Simulation summary

Calculations on Cs2AuSbBr6 in Fm-3m with HSE06 hybrid DFT yield a calculated band gap of 0.29 eV.

With DFT (PBEsol), we obtain for TaRuNiAl in P4mm a D(E) averaged from about 0.2 eV below to about 0.2 eV above EF of 0.840 states/eV per atom, an average Fermi velocity of 3.415 10⁵ m/s, a G_VRH of 63.03 GPa, a Hill Young's modulus EH of 171.9 GPa, a C11 of 274.2 GPa and a C12 of 148.3 GPa.

With r2SCAN+U, we obtain for NaFe2(PO4)2 in Pmma a heat of formation of -2.22 eV per atom.

Calculations on LaVFeB6 in Imm2 with r2SCAN meta-GGA yield a net magnetic moment μ of 0.20 μ_B/atom.

With r2SCAN meta-GGA, we obtain for VRuP in Pnma (NM calculation) a density ρ of 7.85 g/cc, an atomisation energy per atom of 5.53 eV per atom and an electronic DOS g(EF) of 0.37 per eV per atom.

With r2SCAN+rVV10, we obtain for Sn2P2S6 in P21/c a mean atomic volume of 23.0 Å3/atom. Measurements on Sn2P2S6 (P21/c) find a volume of 22.66 Å³/atom (diffraction).

Calculations on Mn2Ni4ZnGe in C2/m (-1.2% uniaxial strain along [001]) with DFT (PBEsol) yield a cell length a of 7.680 angstrom, a lattice constant b of 3.726 angstrom, a cell length c of 7.321 angstrom, a density ρ of 8.704 g/cc, an avg. NN distance rNN of 2.477 angstrom and a shortest Mn–X distance (X in the first shell) of 2.474 angstrom.

With r2SCAN meta-GGA, we obtain for YbPtGa2 in Cmcm a mean atomic volume of 18.3 Å3/atom.

With r2SCAN+rVV10, we obtain for Cd2GeSiAs4 in I-4 a net magnetic moment μ of 0.00 μ_B/atom.

With r2SCAN meta-GGA, we obtain for HfTiNbN3 in I4mm a heat of formation of -1.72 eV per atom.

With DFT (PBEsol), we obtain for WNbCSi in P3m1 a lowest ω_opt(Γ) (< 0 if imaginary) of 159.2 cm⁻¹.

With SevenNet-l3i5 (machine-learned potential), we obtain for MgCdTe2 in P-4m2 (under uniaxial strain of -2.4% in the [001] direction) a lowest ω_opt(Γ) (< 0 if imaginary) of 36.38 cm⁻¹.

Calculations on rock-salt RbF (3 GPa) with PET-OMAD-S (machine-learned potential) yield a G_VRH of 16.89 GPa, a Hill Young's modulus EH of 44.80 GPa, a C11 of 92.52 GPa, a C12 of 18.11 GPa, a C44 of 9.32 GPa and a polycrystalline Poisson's ratio ν (Hill average) of 0.326. In the lab, RbF (Fm-3m) at ambient pressure shows a C11 of 55.3 GPa (295 K), a C12 of 13.5 GPa and a C44 of 9.3 GPa (295 K). In the lab, RbF (NaCl structure, Fm-3m) at ambient pressure shows a Young's modulus of 33.35 GPa (polycrystal, 298 K, Voigt-Reuss-Hill average of single-crystal constants, from single-crystal elastic constants) and a Poisson's ratio of 0.299 (polycrystal, 298 K, Voigt-Reuss-Hill average of single-crystal constants, from single-crystal elastic constants). In the lab, RbF (rock salt, Fm-3m) at ambient pressure shows a shear modulus of 12.74 GPa (single crystal, 300 K, Hill average from single-crystal constants, ultrasonic pulse).

With r2SCAN+rVV10 with independent particles and HSE06's gap, at long wavelengths, we obtain for Cs2CrCl6 in I4/mmm (gap: HSE06, wavelength: 589, thickness: 500) an independent-particle refractive index in the long-wavelength limit of 1.97 and a Δn(ω→0) in the IPA of 0.197.

With r2SCAN meta-GGA, we obtain for BaCrHO2 in P4/mmm a heat of formation of -2.05 eV per atom.

With DFT (PBE), we obtain for α-GeTe in R3m (+1% biaxial strain in the (0001) plane) a hole effective mass mh* harmonically averaged over directions of 0.223 m0, an energy relative to the unstrained structure of 1.532 meV per atom and an average in-plane normal stress (+ tensile, − compressive) of 0.851 GPa. In the lab, GeTe (R3m) shows a hole mass of 0.3 m_e (2e+20 carriers per cm³, density-of-states).

Calculations on CoMnF6 in P-1 with r2SCAN+U yield a mean atomic volume of 11.8 Å3/atom.

With r2SCAN meta-GGA, we obtain for Pt2Al3 in P-3m1 a ρ × λ parallel to the c axis of 28.93 10⁻¹⁶ Ω m².

With r2SCAN+D3(BJ), we obtain for GaBNAs in P-6m2 (1.5 GPa) a volumetric change of -6.401 %.

Calculations on NaFe2VS4 in Cm with r2SCAN+rVV10 yield a maximum altermagnetic splitting ΔE_max of 0.46 eV, a mean altermagnetic spin-splitting energy ⟨ΔE⟩ of 0.130 eV and a stabilization energy of the best altermagnetic state over the best non-altermagnetic state of 0.3 meV per magnetic atom.

With DFT (PBE), we obtain for InGaAlP3 in P3m1 a mean atomic volume of 22.6 Å3/atom.

Calculations on PNCl2 in Cmc21 with r2SCAN+rVV10 yield an electron DOS mass of 3.23 m0, an electron effective mass in the lightest direction of 1.26 m0, a largest principal value of the conduction-band effective mass tensor of 2.70 m0, an energy of the next band above the CBM at the same k-point, relative to the CBM of 1.09 eV, a hole density-of-states effective mass of 5.10 m0 and a lowest hole effective mass in any crystal direction of 2.43 m0.

With r2SCAN meta-GGA, we obtain for HfTi2C2N in P-3m1 a lowest ω_opt(Γ) (< 0 if imaginary) of 158.9 cm⁻¹, a phonon-limited basal-plane resistivity at 300 K of 14.68 micro-ohm cm, a phonon resistivity ρph parallel to c at T = 300 K of 17.24 micro-ohm cm, an electron-phonon coupling strength λ of 0.380 and a mean free path le of conduction electrons at 300 K of 9.287 nm.

Calculations on LiIn3Bi in P4mm (wavelength: 532, thickness: 10) with r2SCAN+rVV10, for the best-conducting or the mean polarisation yield a lowest plasmon energy (best-conducting or mean polarization) of 12.38 eV.

Calculations on wurtzite ZnO with HSE06@PBE yield a calculated lowest direct band-gap energy E_dir of 2.566 eV. In the lab, ZnO (P63mc) shows a band gap of 3.35 eV (wurtzite, 300 K, direct).

Calculations on ZnF2 in I-42d with r2SCAN meta-GGA yield a density ρ of 2.44 g/cc and an atomisation energy per atom of 3.47 eV per atom. In the lab, ZnF2 (P42/mnm) shows a density of 4.95 g/cm³ (298 K) and a cohesive energy of 3.63 eV per atom (heats of formation).

With r2SCAN meta-GGA, we obtain for C15 CaPd2 (remark: doubtful) an electrical resistivity at 300 K of 22.1 micro-ohm cm.

Calculations on KAuTe in P63/mmc with r2SCAN+rVV10 yield a heat of formation of -0.73 eV per atom.

With r2SCAN+rVV10, we obtain for CsBrO3 in R3m a net magnetic moment μ of 0.00 μ_B/atom.

Calculations on a sheet of MnPtS4 in P2/m (1 layer) with rev-vdW-DF2 yield a cleaving energy of 0.37 J/m^2.

Calculations on gamma-TiCu in P4/nmm (at 1.5 GPa) with MACE-MPA-0 (machine-learned potential) yield a mean atomic volume of 14.3 Å3/atom. In the lab, TiCu (P4/nmm) at ambient pressure shows a volume of 14.22 Å³/atom (diffraction).

Calculations on CuInZrO4 in R3m with r2SCAN meta-GGA yield a heat of formation of -2.05 eV per atom.